Calculated properties

## Zr2TaNbN4 (P-6m2)
PBEsol results
average volume per atom: 11.0 Å3/atom

## Ba5H2O2I4 (P-4)
r2SCAN+rVV10 results
average volume per atom: 32.3 Å3/atom

## rhombohedral KLiTaNbO6 (R3), 1 + 1 superlattice
SevenNet-l3i5 (machine-learned potential) results
remark: doubtful
average volume per atom: 13.1 Å3/atom

## hexagonal ScAgSn (P-62m)
r²SCAN results
average volume per atom: 21.3 Å3/atom
measured: volume = 20.94 Å³/atom (293 K, diffraction)

## cubic ScMg (Pm-3m), on the lattice of ScAg
PET-MAD-S 1.6 (machine-learned potential) results
bulk modulus: 80 GPa

## trigonal Cd2PbAs2 (P-3m1)
r2SCAN+rVV10 results
ρ: 7.74 g/cm^3
ΔE vs. competing phases: -30 meV/atom
cohesive energy (E_coh): 2.54 eV/atom
electronic density of states at the Fermi level N(EF): 0.01 per eV per atom

## cubic MgAg2Sn (Fm-3m)
PBE results
ρ: 7.37 g/cm^3
ΔE vs. competing phases: 59 meV/atom
cohesive energy (E_coh): 2.52 eV/atom
electronic density of states at the Fermi level N(EF): 0.36 per eV per atom

## Sr2YCu3O6 (P4/mmm)
r2SCAN+rVV10 results
net spin moment: 0.00 Bohr magnetons per atom